Calculated properties

Formula & Space group & System & Theory & Cell volume per atom [Å³/atom] & measured \\
\hline
monoclinic ordered Cu$_{3}$VS$_{2}$Te$_{0.5}$Se$_{1.5}$ & Cm, no. 8 & biaxially strained by +1% in the (001) plane & SevenNet-0+D3(BJ) (machine-learned potential) & 20.2 & - \\
tetragonal BW$_{2}$ & I4/mcm, no. 140 & under uniaxial strain of +3% in the [100] direction & SCAN+rVV10 & 12.2 & unstrained BW2 (I4/mcm): volume 12.26 Å³/atom (diffraction) \\
orthorhombic CuFe$_{2}$Sn$_{2}$ & Pmma, no. 51 & - & DFT (r2SCAN) & 16.4 & - \\
monoclinic FO$_{4}$RuSr & C2/m, no. 12 & - & hybrid DFT (HSE06) & 19.6 & - \\
BaF3 & Pmmn & - & DFT (r2SCAN) & 16.7 & - \\
cubic MnMoV$_{2}$ & F-43m, no. 216 & - & HSE03 & 12.8 & - \\
rhombohedral ordered Sn$_{0.25}$Si$_{0.75}$ & R-3m, no. 166 & - & DFT (r2SCAN) & 23.5 & - \\
orthorhombic Cs$_{2}$O$_{4}$S & Pnma, no. 62 & - & r²SCAN0 & 20.1 & volume 20.00 Å³/atom (diffraction) \\
monoclinic Hf$_{5}$N$_{5}$Sc & C2/m, no. 12 & - & DFT (r2SCAN) & 12.6 & - \\
CuAl2-type AgIn$_{2}$ & - & - & DFT (r2SCAN) & 22.5 & volume 22.17 Å³/atom (diffraction) \\
tetragonal Cu$_{2}$ScZn$_{9}$ & I4$_{1}$/amd, no. 141 & - & DFT (r2SCAN) & 14.3 & - \\
rhombohedral CsKS & R-3m, no. 166 & - & PET-OMAD-S (machine-learned potential) & 37.9 & - \\